Within r2SCAN, Pt₂TiAl (Pmmn, #59) is found to have an electron occupation of the 5d subshell per platinum atom of 8.9, a centroid of the occupied Pt 5d PDOS (EF = 0) of -4.30 eV, an electron occupation of the 3d subshell per titanium atom of 2.8, a centroid of the occupied Ti 3d PDOS (EF = 0) of -2.76 eV, an electron occupation of the 3p subshell per aluminum atom of 2.5 and a centroid of the occupied Al 3p PDOS (EF = 0) of -4.23 eV.
Ag₄Al₃ (P1̄, #2) was studied in r2SCAN, where its hyperbolic bandwidth equals 0.00 eV and its average interband ε₂ between 800 and 2500 nm equals 46.
Within r2SCAN, 2H-YCuO2 (P63/mmc) (+0.8% uniaxial strain along [0001]) is found to have a volume per atom of 15 Å3/atom.
Within PBEsol, Mg₂PbGeAs₄ (I4̄, #82) is found to have a lowest zone-centre optic mode frequency (negative when imaginary) of 49.98 cm⁻¹.
Within HSE06, RbTl2ErBr6 (R3) (remark: 4f levels left out) is found to have a computed minimum vertical gap between the valence and conduction bands of 4.99 eV.
SrV₂O₅ (Pmmn, #59) was studied in r2SCAN+U, where its ω_max(Γ) without LO-TO splitting equals 946 cm⁻¹.
Within HSE06, BaLaThCuAu₂Bi₄ (Cc, #9) is found to have a computed minimum vertical gap between the valence and conduction bands of 0.66 eV.
Within r2SCAN with HSE06's shift, amorphous Te₆₃Se₂₁Ge₁₆ (remark: a learned potential made the glass) is found to have a real part of the refractive index at 1550 nm of 4.054.
Within r2SCAN, ZrW₆Mo (P4/mmm, #123) is found to have a computed band gap with SOC of 0.00 eV.
Ca₂Pt₆As (C2/m, #12) was studied in r2SCAN, where its unscreened Drude plasma energy equals 4.01 eV, its minimum Drude plasma frequency over polarization directions equals 3.48 eV, its energy of the lowest-lying plasmon equals 12.18 eV, its plasmonic figure of merit −ε′/ε″ at 633 nm equals 0.37, its percentage of solar radiation absorbed by an opaque slab equals 39 % and its luminous transmittance of a 10 nm thick film equals 27 %.
Within r2SCAN+rVV10 and r2SCAN, Cu₂InAlTe₄ (I4̄2m, #121) is found to have a Fröhlich coupling constant α for holes of 0.270, a h⁺ polaron binding energy of 6.4 meV and an effective LO phonon energy ħω_LO of 24 meV.
Within r2SCAN+rVV10, C₅H₆F₆O₂ (P1, #1) is found to have a volume per atom of 9 Å3/atom. In experiments on C5H6F6O2 (P1), the volume is 9.79 Å³/atom (173 K, diffraction).
Within GLLB-SC, Bi₃In₂Se₇I (Pnma, #62) is found to have a computed ΔEg (smallest vertical gap minus band gap, GLLB-SC) of 0.00 eV.
Within HSE06 with spin–orbit coupling, electrons in MgZn2WN4 (I-42m) is found to have a peak thermoelectric power factor per relaxation time at 300 K for a thermopower magnitude of 100 μV/K or more of 4.0 ×10¹⁰ W/(m K² s) and a peak thermoelectric power factor per relaxation time at 600 K for a thermopower magnitude of 100 μV/K or more of 17 ×10¹⁰ W/(m K² s).
A substitutional Al impurity at the Si site (Al(Si)) in α-SrSiO₃ (8f site at (0.12, 0.46, 0.25)) was studied in HSE06 (remark: further charges may be stable), where its trap level Et − Ev (-/0) equals 1.24 eV and its trap depth Ec − Et (-/0) equals 5.18 eV.
Within r2SCAN, Rh3PdSn4 (Pm) (remark: metallic, and in good metals electrons carry most of the heat) is found to have a B/G of 2.99, a longitudinal sound velocity of 4.26 km s⁻¹, a S-wave velocity VS of 2.05 km s⁻¹, a vm of 2.31 km s⁻¹, a Debye characteristic temperature of 258 K and a κph,min of 0.66 W/mK.
SrTaO₃ (P4/mbm, #127) was studied in r2SCAN, where its shortest Ta–O bond length equals 2.02 Å and its shortest Sr–O bond length equals 2.71 Å.
Be on B's site in BaB2Se4 (Cc) (site 4a at 0.08 0.48 0.91) was studied in r2SCAN+rVV10 with HSE06 band edges (remark: further charges may be stable), where its photoluminescence linewidth at 300 K for recombination of a conduction-band electron with the defect in charge state 0 equals 0.48 eV.
Within r2SCAN, La₆RuRh₂Pt (R3, #146) is found to have a colour parameter L* of 76, a CIELAB a* of 0.00, a CIELAB b* of 0.00 and a metric chroma C*ab of 0.00.
zinc-blende BN(110) on top of P₂O₅(100) was studied in r2SCAN+rVV10, where its work of separation (WoS) equals 0.26 J/m², its minimum interfacial distance equals 1.86 Å and its interface dipole potential equals 1.06 eV.
Li₆OCl₄ (R3̄c, #167) was studied in r2SCAN shifted to the HSE06 gap, where its long-wavelength refractive index equals 1.67, its high-frequency dielectric constant equals 2.80, its index of refraction n for 589 nm light equals 1.69, its birefringence Δn at long wavelengths equals 0.001, its refractive-index anisotropy at 589 nm equals 0.001 and its V-number equals 50.
Rb2Li2CeSe4 (C2/m) was studied in r2SCAN+rVV10 shifted to the HSE06 gap, where its computed absorption threshold measured from the band-gap energy equals 0.37 eV, its optical absorption edge at 10 μm⁻¹ (direct transitions only) equals 2.52 eV, its direct optical absorption coefficient α at λ = 589 nm equals 0.085 per μm and its ideal solar conversion efficiency of a 0.5 micron thick PV cell without phonon-assisted absorption equals 15.1 %.
Co₃Ir (Pmm2, #25) was studied in PBEsol, where its electrical resistivity at 300 K equals 17 μΩ·cm.
BaScO₂F (P4/mmm, #123) was studied in r2SCAN, where its mean Bader atomic volume of barium equals 22.7 Å3, its mean Bader atomic volume of scandium equals 8.2 Å3, its mean Bader atomic volume of oxygen equals 14.6 Å3 and its mean Bader atomic volume of fluorine equals 12.0 Å3.
Within r2SCAN, MnScInS₃ (Pnma, #62) is found to have a mean Mn spin moment together with the spin it induces in its surroundings of 4.86 Bohr magnetons.
C10H12BrNO3S (P21) was studied in r2SCAN+rVV10, where its band gap pressure coefficient equals -126 meV/GPa, its computed volume deformation potential of the band gap aV equals 1.44 eV, its computed direct-gap volume deformation potential aV equals 1.29 eV and its bulk modulus equals 11.4 GPa.
Within r2SCAN+U, SrCoAs₂O₇ (P2₁/c, #14) is found to have a modulus of elasticity in shear of 33.9 GPa, a Young's modulus of elasticity of 85.8 GPa, a Poisson's ratio ν of 0.27, a mass density of 4.46 g cm⁻³, a bulk modulus of 60.1 GPa and an A^U of 0.39.
C₉H₉FN₂O (P1̄, #2) was studied in r2SCAN+rVV10, where its valence-band separation Ev1 − Ev2 equals 0.08 eV.
Within r2SCAN, perovskite-type LaRh₃B (remark: metallic, and in good metals electrons carry most of the heat) is found to have a B/G of 2.54, a longitudinal sound velocity of 5.22 km s⁻¹, a S-wave velocity VS of 2.65 km s⁻¹, a vm of 2.97 km s⁻¹, a Debye characteristic temperature of 355 K and a κph,min of 0.94 W/mK.
ZnPuO₄ (Pnc2, #30) was studied in r2SCAN, where its ΔE_hull equals 64 meV/atom, its E_coh per atom equals 4.96 eV atom⁻¹, its mass density equals 8.11 g cm⁻³ and its ΔHf (incl. SOC) equals -2.352 eV atom⁻¹.
VZn (P4/mmm, #123) was studied in r2SCAN, where its mean Bader atomic volume of vanadium equals 12.3 Å3 and its mean Bader atomic volume of zinc equals 15.3 Å3.
Within SOGGA, Ta2W4Ti (R-3m) is found to have an average DOS within approximately ±0.2 eV of the Fermi level of 0.975 states/eV per atom.